r2SCAN with HSE06 band edges run on Bi3SbO7 in P-1, Sn on Bi's site, site 2i at 0.26 0.54 0.37, in the growth that favours it most finished: formation energy with Fermi level in mid gap = 1.77 eV
r2SCAN+rVV10 run on orthorhombic SbTeO₃Cl in Pnma, No. 62 finished: field gradient Vzz (Cl) = -2.99 ×10²¹ V/m², field gradient's asymmetry (Cl) = 0.03, quadrupole coupling size (Cl) = 5.91 MHz, highest NQR line (Cl) = 2.95 MHz
r²SCAN run on tetragonal intermetallic AuPb₃ in I4̄2m, No. 121 finished: volume = 28 Å³/atom [experiment: volume 26.27 Å³/atom (diffraction)]
PBEsol run on MoP in P63/mmc finished: elastic Debye temperature = 620.9 K [experiment: MoP (hexagonal WC-type, P-6m2): Debye temperature 573 K (single crystal, calorimetric, specific heat)]
PET-OMAD-S (machine-learned potential) run on tetragonal intermetallic SrAlPd₂Ga in I4̄m2, No. 119 finished: lowest optical phonon at the zone centre (negative if imaginary) = 96.96 cm⁻¹
r2SCAN+rVV10 run on Ca2GaSbSe5 in Cmc21 finished: electrons per atom (filled shells, Se 4p) = 4.8, band centre from the valence band top (filled shells, Se 4p) = -2.74 eV
r2SCAN with HSE06 band edges run on triclinic Y₂BaSi₂O₇F₂ in P1̄, No. 2, hydrogen interstitial defect, in the growth that favours it most finished: formation energy with Fermi level in mid gap = 1.51 eV
r²SCAN run on triclinic strontium ruthenium oxide Sr₃Ru₂O₉ in P1̄, No. 2, (110) slab, top layer O, then Sr₂O₄, O and 2 O finished: outer atoms move out from slab middle (O) = -0.48 Å